Computed values

| Crystal | Space group | System | experiment | Method | Cell volume per atom [Å^3/atom] |
|---|---|---|---|---|---|
| cubic AlW$_3$ | Pm$\bar{3}$n | - | - | r2SCAN | 15.4 |
| HfPtPd2 | P4/mmm | - | - | r2SCAN | 15.9 |
| BiO2 | C2/c | +3% uniaxial strain along [001] | unstrained BiO2 (C2/c): volume 13.98 Å³/atom (diffraction) | HISS | 14.5 |
| rhombohedral CrKS$_2$ | R$\bar{3}$m | - | volume 19.99 Å³/atom (diffraction) | r2SCAN+rVV10 | 20.1 |
| trigonal Ba$_2$InO$_6$Ru | P$\bar{3}$m1 | - | volume 14.34 Å³/atom (diffraction) | r2SCAN | 14.4 |
| monoclinic C$_{22}$Cs$_2$Hg$_3$ | C2/m | - | - | r2SCAN | 14.2 |
| hexagonal Co$_3$CuNi$_3$ | P6$_3$/m | - | - | r2SCAN | 10.8 |
| C6H16I2N2Pd | C2/c | - | volume 10.84 Å³/atom (100 K, diffraction) | r2SCAN+rVV10 | 10.6 |
| 4H-SiC | P63mc | - | SiC (R3m): volume 10.33 Å³/atom (diffraction) | OFR2 | 10.4 |
| triclinic C$_4$H$_5$N$_3$O$_2$ | P1 | uniaxial strain ε = -1.5% along [100] | unstrained C4H5N3O2 (P1): volume 9.69 Å³/atom (105 K, diffraction) | r2SCAN+D3(BJ) | 9.3 |
| (H3O)Sc(H5O2)F5·2H2O | Pc | - | - | r2SCAN+rVV10 | 8.9 |
| Fr3CoF7 | Pbam | - | - | r2SCAN+U | 20.7 |
| CoCu4Sn7 | Cmm2 | - | - | MACE-MPA-0 (machine-learned potential) | 20.2 |
| SrRhAgP | P4/nmm | - | - | r2SCAN | 21.4 |
| orthorhombic PdSiZr | Pnma | under 2 GPa pressure | - | PBEsol | 15.9 |
| InAl2AsSb2 | P3m1 | - | - | PBEsol | 28.7 |